Computed values

Crystal  Symmetry  Case  Method  Remark  Formation energy [eV per atom]  experiment
ordered Cd₀.₇₅Zn₀.₂₅Se  R3m  -  r2SCAN  -  -0.76  -
CSnTi₂  R-3m  -  vdW-DF2  -  -0.59  -
LaO₆SbSi  P-6c2  -  r2SCAN  -  -2.70  -
Ga₂PtSiSr  I4mm  -  rMS-RPBEl  doubtful: it includes the strain energy of another functional's geometry  -0.65  -
AlCu₂PdPt₂Ti₃  Amm2  -  r2SCAN+rVV10+SOC  doubtful: it includes the strain energy of another functional's geometry  -0.65  -
C14 Mn₂Ti  -  -  BLYP  -  -0.26  formation enthalpy = -0.2997 eV/atom (298 K, drop calorimetry)
Ta₂V₀.₀₈₃Mg₀.₉₁₇O₆  P4₂/mnm  random-alloy phase  r2SCAN+U  -  -3.22  -
Sr2SiO4  P21/m  -  AM05  -  -3.05  Sr2SiO4 (phase not stated): formation enthalpy = -2304.5 kJ/mol (298 K)
Mg2La3Ga  Cmmm  -  r2SCAN  -  -0.30  -
Pt8Sn  I4/mmm  -  r2SCAN  -  -0.17  -
Co₂FePt₃  Cm  -  optB88-vdW  doubtful: it includes the strain energy of another functional's geometry  -0.01  -
CsNbO₃  R3m  -  PBEsol  -  -2.42  -